crystal  symmetry  system  experiment  theory  remark  result
KNaMnI4  P21/m  -  -  r²SCAN+U+rVV10  -  Curie–Weiss temperature -5.4 K
HgThCl6  R-3, #148  -  -  r²SCAN+rVV10  -  calculated E_gap 3.17 eV
Ti3CrSn8  C2  -  -  r²SCAN  -  bulk modulus 71 GPa
C4H10Cl4HfSe2  P21, #4  -  -  r²SCAN+rVV10  -  formation energy relative to the convex hull 53 meV atom⁻¹; cohesive energy of the solid 4.02 eV per atom; mass density 2.88 g/cm^3; ΔH_f (incl. SOC) -0.616 eV per atom
AlB5N6  P3m1, #156  +0.75% biaxial strain in the (0001) plane  -  GFN1-xTB (tight binding)  -  energy difference ΔE with respect to the unstrained lattice 1.786 meV atom⁻¹; average in-plane stress (tensile positive) 5.564 GPa
InHfF5  Immm, #71  -  -  r²SCAN+rVV10  -  calculated minimum direct band gap 4.64 eV; calculated SOC-corrected band gap 4.41 eV
La2HfIr4Si3  P-4m2  -  -  r²SCAN  -  n(La 5d) per atom summed over filled states 2.2; occupied La 5d band centre relative to E_F -2.95 eV; n(La 4f) per atom summed over filled states 0.2; occupied La 4f band centre relative to E_F -2.26 eV; n(Hf 5d) per atom summed over filled states 3.0; occupied Hf 5d band centre relative to E_F -3.11 eV
Cu2VTe4  P-42m, #111  -  -  SCAN+rVV10  -  ΔH_f -0.14 eV per atom
La5Si3N9  Cmce, #64  (111)-oriented surface, terminated by N over N (out of SiN), Si, a half-occupied layer of N, Si (out of SiN), LaN, N, N and La, from the bulk band edges  -  r²SCAN  -  surface EA 1.72 eV
KNbS2  P63/mmc, #194  fluorine replacing sulfur (F_S), in the growth that favours it most  -  r²SCAN with HSE06 band edges  -  defect formation energy E^f for a mid-gap Fermi level 2.45 eV
Sc6ON2  C2/m, #12  -  -  HSE06  -  calculated E_gap 0.00 eV
Zr4AgIn3  P4/mmm  -  -  optPBE-vdW  -  ΔH_f -0.24 eV per atom
Cu2MgO4  I41/a, #88  carbon replacing oxygen (C_O)  -  HSE06  -  charge-state transition level (+/0) referenced to the VBM 1.56 eV; charge-state transition level (+/0) under the CBM 0.56 eV
1T-palladium ditelluride  -  -1% uniaxial strain along [11-20]  unstrained PdTe2 (P-3m1): band gap 0 eV (a metal, no gap)  MS1  -  calculated E_gap 0.00 eV
Cd5TeS4  R3m, #160  (11-20)-oriented surface, terminated by Cd5TeS4 over Cd5TeS4, from the bulk band edges  -  HSE06  -  surface EA 4.62 eV
Na3SnCl7  Cm, #8  -  -  DD-r²SCANH with spin-orbit coupling  -  calculated E_gap 6.09 eV
Y3Mg2Pd3In  Amm2, #38  -  -  r²SCAN  -  44 component of the elastic stiffness tensor in Voigt notation 29.3 GPa; 55 component of the elastic stiffness tensor in Voigt notation 32.3 GPa; 66 component of the elastic stiffness tensor in Voigt notation 35.3 GPa
Zr6CoGa2  P-62m, #189  -  -  r²SCAN  -  net magnetic moment μ 0.14 Bohr magnetons per atom
melt-quenched amorphous Ge5Sb39Se56 (at.%)  -  -  -  r²SCAN+rVV10  a learned potential made the glass  ρ 5.15 g/cm^3
ferrobustamite (CaFeSi2O6)  -  -  -  r²SCAN+U  -  ⟨V_Bader⟩(Ca) 11.8 Å^3; ⟨V_Bader⟩(Fe) 10.1 Å^3; ⟨V_Bader⟩(Si) 2.8 Å^3; ⟨V_Bader⟩(O) 15.6 Å^3
melt-quenched amorphous O60Zn20Sn20  -  fluorine interstitial (F_i), mean over sites, Fermi level at the valence band's top, against F2 molecules  -  HSE06  this method failed its lab check; a learned potential made the glass  formation energy E^f[X^q] at q = -1 0.13 eV
methyl cyanide (C2H3N)  P21/c, #14  -  C2H3N (P21/c): refractive index 1.459 (film, at 670 nm, 140 K, two-laser interferometry)  r²SCAN+rVV10 shifted to the HSE06 gap  -  index of refraction at 36° to the a-axis for a wavelength of 589 nm 1.48; refractive index n_b at 589 nm 1.62; refractive index at 589 nm at 44° to the c axis 1.70
LaPd2SnSb  P4/nmm  -  -  r²SCAN  -  density of states at the Fermi level with spin-orbit coupling 0.59 per eV per atom
NaZnCrCl6  P-31c, #163  -  -  r²SCAN+U  -  n(Zn 3d) per atom summed over filled states 10; centroid of the occupied Zn 3d PDOS (E_VBM = 0) -4.98 eV; n(Cr 3d) per atom summed over filled states 4.4; centroid of the occupied Cr 3d PDOS (E_VBM = 0) -1.96 eV; n(Cl 3p) per atom summed over filled states 5.6; centroid of the occupied Cl 3p PDOS (E_VBM = 0) -1.75 eV